Within r²SCAN, Zn₂Hf₃ (P4/mmm) is found to have a DOS at the Fermi level (SOC included) of 0.50 per eV per atom and a cohesive energy per atom with spin-orbit coupling (SOC) of 4.39 eV per atom.
Fe₁₂Zr₂P₇ (P-6) was studied in r²SCAN, where its ε2 at 3 eV excluding the intraband (Drude) term equals 17 and its ε2 at 5 eV excluding the intraband (Drude) term equals 9.6.
Within r²SCAN, Ba4YCu3O9 (Pm-3n) (remark: metallic, and in good metals electrons carry most of the heat) is found to have a B/G ratio of 2.05, a longitudinal elastic wave velocity (vl) of 5.61 km s⁻¹, a shear wave velocity of 3.05 km s⁻¹, a vm of 3.40 km s⁻¹, a TD of 407 K and a κL,min of 1.1 W/m-K.
Within PET-OMAD-S (machine-learned potential), RhIr₃Ti₄Sb₄ (P-43m) is found to have a formation energy per atom of -0.80 eV per atom.
Within r2SCAN+U shifted to the HSE06 gap, SnMnBi₂O₆ (R3) is found to have a refractive index perpendicular to the c axis at 589 nm of 2.37 and a nc(589 nm) of 2.31.
Within r2SCAN+rVV10 with HSE06 band edges, Ir(111)/LaAlO₃(10−10) (rhombohedral perovskite structure) is found to have an n-type SBH of 2.55 eV.
C15 Ir₂Np was studied in r²SCAN, where its single-crystal elastic constant C11 equals 304 GPa, its single-crystal elastic constant C12 equals 164 GPa and its single-crystal elastic constant C44 equals 109 GPa.
The 189Os Mössbauer spectrum of OsBi₃O₇ (P2₁) was studied in r²SCAN, where its osmium isomer shift δIS (rel. to Ir-189 source) equals 0.18 mm/s.
Within r²SCAN, the (0001) surface plane of Ir₂MgSc₂Sb₂ (R-3m) is found to have an electron work function of 3.24 eV.
cubic silver(I) oxide (Pn-3m) was studied in r2SCAN+rVV10, where its volume equals 17.6 Å³/atom. In experiments on it, the volume is 17.50 Å³/atom (diffraction).
BiLiCa (P4/nmm) was studied in PET-OMat-S (machine-learned potential), where its B0 equals 31 GPa.
Pt₂Ca₂Sb (C2/c) was studied in r²SCAN, where its ε2 at 0.5 eV excluding the intraband (Drude) term equals 30, its ε2 at 0.75 eV excluding the intraband (Drude) term equals 18, its ε2 at 1 eV excluding the intraband (Drude) term equals 21, its ε2 at 1.25 eV excluding the intraband (Drude) term equals 18, its ε2 at 1.5 eV excluding the intraband (Drude) term equals 13 and its ε2 at 2 eV excluding the intraband (Drude) term equals 15.